Simulation summary

| formula | space group | method | result | measured |
|---|---|---|---|---|
| RbPuH2Br8 | P-1 | r2SCAN+rVV10 shifted to the HSE06 gap | n$_∞$ 2.08; electronic contribution to the dielectric constant 4.32; RI at 589 nm 2.20; long-wavelength birefringence 0.111; refractive-index anisotropy at 589 nm 0.429; E$_{onset}$ (direct absorption, α = 1/μm) 1.71 eV | - |
| rhombohedral VF$_3$·3H$_2$O | R3m | r2SCAN+U+rVV10 shifted to the HSE06 gap | n$_∞$ 1.48; electronic contribution to the dielectric constant 2.19; RI at 589 nm 1.49; long-wavelength birefringence 0.063; refractive-index anisotropy at 589 nm 0.064; Abbe number 69 | - |
| monoclinic Ru$_2$MgSr$_6$O$_{12}$ | C2/m | r2SCAN shifted to the HSE06 gap | n$_∞$ 2.24; electronic contribution to the dielectric constant 5.03; RI at 589 nm 2.48; long-wavelength birefringence 0.128; refractive-index anisotropy at 589 nm 0.284; E$_{onset}$ (direct absorption, α = 1/μm) 2.66 eV | - |
| trigonal VAlLiF$_6$ | P-31c | r2SCAN+U shifted to the HSE06 gap | n$_∞$ 1.45; electronic contribution to the dielectric constant 2.09; RI at 589 nm 1.45; long-wavelength birefringence 0.018; refractive-index anisotropy at 589 nm 0.018; Abbe number 98 | - |
| cinnabar (HgS) | - | r2SCAN+rVV10 shifted to the HSE06 gap | n$_∞$ 2.74; electronic contribution to the dielectric constant 7.50; RI at 589 nm 2.98; long-wavelength birefringence 0.204; refractive-index anisotropy at 589 nm 0.273; E$_{onset}$ (direct absorption, α = 1/μm) 2.57 eV | refractive index 2.85 (red, hexagonal, at 589 nm, lower of two listed values), electronic permittivity 6.9 (in the basal plane, optical measurement below the gap), size of the birefringence 0.359 (cinnabar, at 589 nm) |
| C20H18F4N2NiO6 | P-1 | r2SCAN+rVV10 shifted to the HSE06 gap | n$_∞$ 1.66; electronic contribution to the dielectric constant 2.75; RI at 589 nm 1.68; long-wavelength birefringence 0.234; refractive-index anisotropy at 589 nm 0.255; Abbe number 34 | - |
| monoclinic C$_5$H$_{12}$N$_2$S | C2/c | r2SCAN+rVV10 shifted to the HSE06 gap | n$_∞$ 1.73; electronic contribution to the dielectric constant 2.99; RI at 589 nm 1.77; long-wavelength birefringence 0.237; refractive-index anisotropy at 589 nm 0.276; Abbe number 25 | - |
| orthorhombic C$_7$H$_6$BrNO | P2$_1$2$_1$2$_1$ | r2SCAN+rVV10 shifted to the HSE06 gap | n$_∞$ 1.88; electronic contribution to the dielectric constant 3.53; RI at 589 nm 1.95; long-wavelength birefringence 0.233; refractive-index anisotropy at 589 nm 0.297; Abbe number 14 | - |
| rhombohedral TlRb$_2$AsF$_6$ | R3 | r2SCAN shifted to the HSE06 gap | n$_∞$ 1.62; electronic contribution to the dielectric constant 2.64; RI at 589 nm 1.65; long-wavelength birefringence 0.030; refractive-index anisotropy at 589 nm 0.035; Abbe number 33 | - |
| orthorhombic ScNiRbF$_6$ | Imma | r2SCAN+U shifted to the HSE06 gap | n$_∞$ 1.45; electronic contribution to the dielectric constant 2.10; RI at 589 nm 1.46; long-wavelength birefringence 0.025; refractive-index anisotropy at 589 nm 0.027; Abbe number 74 | - |
| La6N3S4Cl | Pnma | r2SCAN shifted to the HSE06 gap | n$_∞$ 2.44; electronic contribution to the dielectric constant 5.96; RI at 589 nm 2.63; long-wavelength birefringence 0.061; refractive-index anisotropy at 589 nm 0.054; E$_{onset}$ (direct absorption, α = 1/μm) 2.41 eV | - |
| triclinic NbP$_2$S$_6$ | P1 | r2SCAN+rVV10 shifted to the HSE06 gap | n$_∞$ 2.79; electronic contribution to the dielectric constant 7.78; RI at 589 nm 2.87; long-wavelength birefringence 0.344; refractive-index anisotropy at 589 nm 0.415; E$_{onset}$ (direct absorption, α = 1/μm) 1.34 eV | - |
| rhombohedral ULiNa$_2$Cl$_6$ | R3 | r2SCAN+U shifted to the HSE06 gap | n$_∞$ 1.70; electronic contribution to the dielectric constant 2.88; RI at 589 nm 1.73; long-wavelength birefringence 0.004; refractive-index anisotropy at 589 nm 0.004; Abbe number 24 | - |
| BaPb2GeCl8 | P2/m | r2SCAN+rVV10 shifted to the HSE06 gap | n$_∞$ 2.05; electronic contribution to the dielectric constant 4.20; RI at 589 nm 2.12; long-wavelength birefringence 0.047; refractive-index anisotropy at 589 nm 0.050; Abbe number 21 | - |
| Sr2PrPaBi4 | P2/m | r2SCAN+rVV10 shifted to the HSE06 gap | n$_∞$ 4.28; electronic contribution to the dielectric constant 18.3; RI at 589 nm 3.25; long-wavelength birefringence 0.488; refractive-index anisotropy at 589 nm 0.333; E$_{onset}$ (direct absorption, α = 1/μm) 0.43 eV | - |
| orthorhombic Fe$_2$RbS$_3$ | Cmcm | r2SCAN shifted to the HSE06 gap | n$_∞$ 2.39; electronic contribution to the dielectric constant 5.71; RI at 589 nm 2.72; long-wavelength birefringence 0.437; refractive-index anisotropy at 589 nm 0.631; E$_{onset}$ (direct absorption, α = 1/μm) 2.50 eV | - |